DFT results

r²SCAN run on orthorhombic Al₃GaY₃ in Imm2 finished: average volume per atom = 22.9 Å³ per atom
r²SCAN run on hexagonal VAlN₂ in P6₃/mmc finished: average volume per atom = 8.3 Å³ per atom
r²SCAN run on NiAs-type palladium monotelluride, -0.75% [0001] uniaxial strain finished: average volume per atom = 21.7 Å³ per atom; vs expt.: unstrained PdTe (P63/mmc): volume = 21.17 Å³/atom (diffraction)
r²SCAN run on orthorhombic Ga₂Au₉Sr₃ in Immm finished: average volume per atom = 22.0 Å³ per atom